Task: estimate the r2SCAN result for scheelite-type CaMoO4 [I41/a].
Answer: absolute value of eQV_zz/h at the molybdenum nucleus 3.47 MHz, highest-frequency Mo NQR line 1.04 MHz, electric field gradient V<sub>zz</sub> at O 2.75 ×10²¹ V/m², asymmetry parameter η of the O EFG tensor 0.44, absolute value of eQV_zz/h at the oxygen nucleus 1.70 MHz and highest-frequency O NQR line 0.493 MHz
In the lab, it shows a quadrupole coupling of 2.94 MHz (for Mo, for ⁹⁵Mo).

Task: estimate the r2SCAN result for Mg2Pd8As [Immm].
Answer: absolute value of eQV_zz/h at the arsenic nucleus 81.7 MHz and highest-frequency As NQR line 42.7 MHz

Q: What does r2SCAN give for In<sub>2</sub>ZnPt<sub>2</sub> [P-3m1, trigonal]?
A: The absolute value of eQV_zz/h at the indium nucleus is 197 MHz and the highest-frequency In NQR line is 32.9 MHz.

Q: What does r²SCAN+rVV10 give for AlLaTe<sub>3</sub> [C2/m, monoclinic]?
A: The absolute value of eQV_zz/h at the aluminum nucleus is 5.01 MHz and the highest-frequency Al NQR line is 1.34 MHz.

Task: estimate the r²SCAN+rVV10 result for C<sub>11</sub>H<sub>10</sub>ClNO<sub>3</sub> [P2<sub>1</sub>, monoclinic].
Answer: absolute value of eQV_zz/h at the chlorine nucleus 68.2 MHz and highest-frequency Cl NQR line 34.2 MHz

Q: What does r2SCAN give for SrGeOS<sub>2</sub> [P2<sub>1</sub>2<sub>1</sub>2<sub>1</sub>, orthorhombic]?
A: The absolute value of eQV_zz/h at the germanium nucleus is 33.3 MHz, the highest-frequency Ge NQR line is 5.12 MHz, the electric field gradient V<sub>zz</sub> at O is 10.2 ×10²¹ V/m², the asymmetry parameter η of the O EFG tensor is 0.65, the absolute value of eQV_zz/h at the oxygen nucleus is 6.33 MHz and the highest-frequency O NQR line is 1.78 MHz.

Q: What does r²SCAN+rVV10 give for MnZr6Cl15 [Im-3m]?
A: The absolute value of eQV_zz/h at the zirconium nucleus is 23.0 MHz and the highest-frequency Zr NQR line is 6.91 MHz.

Task: estimate the r2SCAN result for CoTiB [P-62m, hexagonal].
Answer: absolute value of eQV_zz/h at the cobalt nucleus 2.82 MHz and highest-frequency Co NQR line 0.562 MHz

Task: estimate the r²SCAN+rVV10 result for CsBiGeTe3 [P21/m].
Answer: absolute value of eQV_zz/h at the bismuth nucleus 59.3 MHz, highest-frequency Bi NQR line 9.28 MHz, electric field gradient V<sub>zz</sub> at Ge -7.42 ×10²¹ V/m², asymmetry parameter η of the Ge EFG tensor 0.26, absolute value of eQV_zz/h at the germanium nucleus 35.2 MHz and highest-frequency Ge NQR line 5.83 MHz

Task: estimate the r²SCAN+rVV10 result for GaCaRbTe<sub>3</sub> [Cmcm, orthorhombic].
Answer: absolute value of eQV_zz/h at the calcium nucleus 1.22 MHz, highest-frequency Ca NQR line 0.258 MHz, electric field gradient V<sub>zz</sub> at Ga -6.94 ×10²¹ V/m², asymmetry parameter η of the Ga EFG tensor 0.53, absolute value of eQV_zz/h at the gallium nucleus 28.7 MHz and highest-frequency Ga NQR line 15.0 MHz

Task: estimate the r²SCAN+rVV10 result for HfAuRbTe<sub>3</sub> [P2<sub>1</sub>/m, monoclinic].
Answer: absolute value of eQV_zz/h at the hafnium nucleus 946 MHz and highest-frequency Hf NQR line 202 MHz

Task: estimate the r2SCAN result for IrCo<sub>3</sub>Sc<sub>2</sub> [R-3m, rhombohedral].
Answer: absolute value of eQV_zz/h at the cobalt nucleus 42.0 MHz and highest-frequency Co NQR line 8.26 MHz